Simulation summary

Calculations on Sc2Ir5Sb (space group Pbam) with r²SCAN yield an average QTAIM atomic volume of Sc of 8.9 Å³, an average QTAIM atomic volume of Ir of 18.3 Å³ and an average QTAIM atomic volume of Sb of 16.5 Å³.
With r²SCAN, we obtain for tetragonal PrPd2Si2(001) (space group I4/mmm) (top layer Si, then 2 Pd) a work function of 4.70 eV.
With r²SCAN, we obtain for cubic Ag3In8Ga (space group Pm-3m) an EFG Vzz (In) of 1.61 ×10²¹ V/m², an asymmetry parameter η of the In EFG tensor of 0.00, a magnitude of e²qQ/h at the In site of 30.1 MHz, a highest ν_NQR(In) of 5.01 MHz and an EFG Vzz (Ga) of 0.00 ×10²¹ V/m².
With r²SCAN, we obtain for trigonal Ca3Ga3TaSi2O14 (space group P321) a maximum squared thickness-shear coupling factor of 6.0 %, a maximum e31,f of a clamped film of 1.41 C m⁻² and a largest energy harvesting figure of merit e31,f²/ε of 10.9 GPa.
Calculations on trigonal RbKCd2P2 (space group P-3m1) with r2SCAN+rVV10 yield a mh* (ab plane) of 0.28 m_e and a hole eff. mass (c direction) of 5.8 m_e.
With r2SCAN+rVV10, we obtain for cubic BaO (100)/cubic GaP (100) a W_sep of 1.23 J/m2, a shortest interatomic distance across the interface of 1.91 Å and an interface dipole Δ of -3.14 eV.
Calculations on rhombohedral Sc2AgAu4Al (space group R-3m) with r²SCAN yield a ΔHf of -0.66 eV per atom.
Experiment gives BaSnS2 (P21/c) a volume of 28.57 Å³/atom (diffraction). With r2SCAN+rVV10, we obtain for monoclinic BaSnS2 (space group P21/m) a mean atomic volume of 28.8 Å3/atom.